Simulation summary

Crystal  Symmetry  System  Method  Remark  Result  experiment
a-LaAlO3  -  nitrogen substitutional on oxygen, site average  HSE  this method missed its lab check; a learned potential made the glass; only 2 of 6 sites gave a value  ε_vert(+1→0) − E_VBM 3.98 eV; vertical defect level below E_c, charge state +1 to 0 1.23 eV  -
tungstic oxide  Pm  -  r²SCAN  -  theoretical electronic band gap 3.11 eV  WO3 (P21/c): band gap = 2.6 eV
GaV5  Cmmm  cell parameters taken from V5Si  HSE  -  theoretical electronic band gap 0.00 eV  -
Hf4GeC2  Cmcm  -  r²SCAN  -  V_zz at the Ge nucleus 2.20 ×10²¹ V/m²; asymmetry parameter of the electric field gradient at Ge 0.81; Ge quadrupolar coupling constant C_Q (absolute value) 10.4 MHz; frequency of the uppermost Ge NQR line 1.64 MHz; V_zz at the C nucleus -0.58 ×10²¹ V/m²; asymmetry parameter of the electric field gradient at C 0.04  -
IrRu3La2  R-3m  -  r²SCAN  -  unscreened free-carrier plasma energy ħω_p 3.25 eV; lowest bare plasma energy over all polarisations 2.96 eV; lowest plasmon frequency 10.90 eV; −ε′/ε″ (633 nm) 0.38; solar absorptance of an opaque sample 33 %; daylight transmittance of a 10 nm film 18 %  -
ZnInGaTe4  I-4  -  HSE  -  volume 32.5 Å³/atom  -
Cu3SbF12  Im-3m  -  r²SCAN  has imaginary modes; without LO-TO splitting  highest Γ-point phonon frequency 697 cm⁻¹  -
zirconium tin carbide MAX phase  P6_3/mmc  -  r2SCAN+D3  -  isotropic shear modulus 89.9 GPa; Young's modulus (isotropic average) 223 GPa; isotropic Poisson's ratio 0.238; single-crystal elastic constant C11 247 GPa; single-crystal elastic constant C12 69.4 GPa; single-crystal elastic constant C13 97.0 GPa  Young's modulus = 178 GPa
V2SiO5  P-1  -  r²SCAN  the magnetic order is undecided  magnetization M 0.00 Bohr magnetons per atom  -
BiIrAs  P2_1/c  -  r2SCAN+SOC  The undoped crystal's own electrons and holes change the coefficient by 10 μV/K or more up to 10¹⁸ per cm³ at 300 K, up to 10²⁰ at 600 K and up to 10²⁰ at 900 K, and the second set's often at heavier doping and lower temperature too. Those values hang on the gap, and on giving electrons and holes the same relaxation time. r2SCAN usually makes a gap too narrow. HSE06 gives these bands a gap of 0.35 eV  intrinsic electrical conductivity divided by the relaxation time at 300 K 0.14 ×10¹⁸ per Ω m s; intrinsic electrical conductivity divided by the relaxation time at 600 K 1.6 ×10¹⁸ per Ω m s; intrinsic electrical conductivity divided by the relaxation time at 900 K 4.8 ×10¹⁸ per Ω m s  -
Ag3CuLa2  Fmmm  -  r²SCAN  -  density of states at the Fermi level 0.66 per eV per atom  -
Ir3UB2 (11-22) surface  P6/mmm  -  r²SCAN  -  surface energy σ 2.12 J m⁻²  -